{"formula": "Ho3Au2 intermetallic", "sg": "P4/mbm", "xc": "DFT-r2SCAN", "density [g/cm³]": 12.06, "energy above competing phases [meV/atom]": 49, "states at Fermi level [per eV per atom]": 1.08}
{"formula": "rubidium copper selenide (RbCuSe)", "sg": "P63/mmc", "xc": "r2SCAN+rVV10", "formation energy [eV per atom]": -0.8}
{"formula": "InP (indium phosphide)", "case": "(001) in-plane biaxial strain of -0.75%", "xc": "PET-MAD-S 1.6 (machine-learned potential)", "volume [Å³ per atom]": 26, "observed": "unstrained InP (F-43m): volume 25.03 Å³/atom (diffraction)"}
{"formula": "TlPb2Ta3O10", "sg": "Pmm2", "xc": "DD-r2SCANH with spin-orbit coupling", "computed band gap [eV]": 4.1}
{"formula": "delta-hafnium nitride", "case": "(001) in-plane biaxial strain of -1.5%", "xc": "DFT-PBEsol", "density [g/cm³]": 14.48, "mean distance to the nearest neighbour [Å]": 2.211, "shortest distance from N to its first shell of neighbours [Å]": 2.211, "longest distance from N to its first shell of neighbours [Å]": 2.256, "strain normal to the (001) plane [%]": 0.503, "observed": "unstrained HfN (Fm-3m): density 14 g/cm³"}
{"formula": "RbHgGeF6", "sg": "P-1", "xc": "a fit to the RPA's screening (on r2SCAN's bands)", "inverse range of the screening [Å⁻¹]": 1.28}
{"formula": "NaBO2 (sodium metaborate)", "sg": "P21/c", "xc": "DFT-r2SCAN", "density [g/cm³]": 2.13, "energy above competing phases [meV/atom]": 43, "cohesive energy [eV/atom]": 5.63, "observed": "NaBO2 (phase not stated): density 2.46 g/cm³ (298 K, hexagonal crystals)"}
{"formula": "BaPd3Zn2 intermetallic", "sg": "P6/mmm", "xc": "DFT-PBEsol", "magnetic moment [μB per atom]": 0.0}
{"formula": "rock salt magnesium sulfide", "sg": "Fm-3m", "case": "+3% strain along [110], no Poisson relaxation", "xc": "DFT-r2SCAN", "computed smallest direct gap [eV]": 4.245}
{"formula": "KMnCrCl6", "sg": "P312", "xc": "DFT-PBE", "density [g/cm³]": 2.38, "cohesive energy [eV/atom]": 3.30}
{"formula": "ordered W0.5Mo0.5SSe", "sg": "Cm", "case": "sheet, 2 monolayers", "xc": "PBE+D3(BJ)", "cleavage energy [J/m²]": 0.6}
{"formula": "indium chromium sulfide (InCr5S8)", "sg": "Cm", "xc": "DFT-r2SCAN", "volume [Å³ per atom]": 19}
{"formula": "LiLaTiO4", "sg": "P4/nmm", "xc": "DFT-r2SCAN", "static dielectric constant": 25}
{"formula": "TaSiAs", "sg": "P4/nmm", "xc": "DFT-r2SCAN", "volume [Å³ per atom]": 16, "observed": "volume 16.03 Å³/atom (diffraction)"}
{"formula": "arsenic-doped WSe2 with a dopant concentration of 10^19.85 cm⁻³, grown at 600 °C and anion share 0.15", "xc": "r2SCAN", "remark": "in holes, at the solubility limit", "log10 of the doping limit per cm³": 18.83}
{"formula": "indium silver antimonide (InAg2Sb)", "sg": "P-6m2", "xc": "DFT-PBEsol", "lowest optical phonon at the zone centre (negative if imaginary) [cm⁻¹]": 85.33, "resistivity from phonons at 300 K (in the basal plane) [μΩ cm]": 13.50, "resistivity from phonons at 300 K (along c) [μΩ cm]": 19.89, "electron-phonon coupling constant λ": 0.522, "electrons' mean free path at 300 K [nm]": 8.680}